crystal & symmetry & functional & remark & ω$_{max}$(Γ) [cm⁻¹] & lab value \\
\hline
monoclinic C1 O3 Sr1 & C2/m & PBEsol & without LO-TO splitting & 1545 & C1 O3 Sr1 (Pnma): highest zone-centre phonon = 1546 cm⁻¹ (298 K, Raman spectroscopy) \\